Calculated properties

When FO₁₂P₃Sr₅ (P6₃/m) (gap: G0W0) is calculated with the Bethe-Salpeter equation (on r2SCAN's bands, from G0W0's gap), the theoretical excitation energy of the lowest bright exciton (using the G0W0 quasiparticle gap) is 8.07 eV.
When Fe₂O₆SbV (P1) is calculated with r2SCAN+U, the total magnetic moment per atom is 0.60 μB per atom.
We ran r2SCAN+U fit to orders on CoCrO₅P (C2/c) (transition: Néel) and found that its Curie–Weiss temperature Θ_CW from exchange parameters fitted to magnetic orderings is -19 K, its width of the magnon spectrum from mapping the energies of magnetic orders onto a spin model is 31 meV and its spin-wave velocity (total-energy mapping) is 5.3 km s⁻¹.
We ran PBE on Na₂Sn₄Sr (Cmcm) and found that its D_calc is 4.28 g/cm3, its cohesive energy E_c is 2.58 eV/atom and its density of states at the Fermi energy is 0.33 per eV per atom.
We ran r2SCAN+U on MnO (Amm2) and found that its maximum local magnetic moment is 4.18 μ_B, its saturation magnetization is 0.00 T and its energy advantage of parallel spin alignment over the best alternative arrangement is -141 meV per magnetic atom. Experimentally, MnO (Fm-3m) has an ordered moment of 5 μB (for Mn, neutron diffraction).
We ran SCAN on AlGeLi (F4̄3m) and found that its E_form is -0.33 eV/atom.
We ran r2SCAN on a V_Al[0] center in AlLiSe₄Zn₂ (I4̄) and found that its ΔM_tot per vacancy is 1 μ_B.
We ran r2SCAN+rVV10 on HfN₂Zn (R3̄m) and found that its theoretical bandgap is 1.53 eV.
We ran r2SCAN on Rh3InC (Pm-3m) and found that its E_form is -0.19 eV/atom.
When CuK₂O₄Pt (Cmmm) is calculated with r2SCAN, the total magnetic moment per atom is 0.00 μB per atom.
We ran PBEsol on Ga₃NP₂ (Imm2) and found that its lowest ω_opt(Γ) (< 0 if imaginary) is 102.6 cm⁻¹, its directionally averaged lattice thermal conductivity κ_L at 300 K is 43.83 W/m·K and its direction-averaged lattice contribution to the thermal conductivity at 300 K with every element isotopically pure is 45.41 W/m·K.
We ran PBEsol on hcp Zn (P63/mmc) and found that its e-ph resistivity at 300 K (I ∥ ab) is 5.464 micro-ohm cm, its c-axis resistivity due to electron-phonon scattering at 300 K is 6.050 micro-ohm cm, its total EPC strength λ is 0.427 and its electronic mean free path ℓ at 300 K is 17.88 nm. Measurements on it find a resistivity of 5.9 μΩ cm (hexagonal, single crystal, in the basal plane, 298 K), a resistivity of 5.7 μΩ cm (single crystal, along c, 301 K) and an electron–phonon coupling constant of 0.37.
When Co₃Pa₃Sb₄ (I4̄3d) is calculated with r2SCAN+rVV10, the mean atomic volume is 20.0 Å3/atom.
We ran r2SCAN on Co₂CuGa₂Ge (Cmmm) and found that its D_calc is 7.69 g/cm3, its decomposition energy (negative if stable) is 57 meV/atom, its cohesive energy E_c is 3.90 eV/atom and its density of states at the Fermi energy is 0.63 per eV per atom.
We ran PET-OMAD-S (machine-learned potential) on zinc-blende SeZn and found that its polycrystalline longitudinal sound velocity is 4.312 km s⁻¹, its S-wave velocity of the polycrystalline material is 2.284 km s⁻¹ and its θ_D^el is 269.7 K. Experiment gives SeZn (F-43m) a longitudinal speed of sound of 4.58 km/s, a transverse speed of sound of 2.46 km/s and a Debye temperature of 273 K (from elastic constants, from measured elastic constants).
We ran r2SCAN+rVV10 on CsBiSb (C2/m) and found that its theoretical minimum direct band gap is 0.38 eV.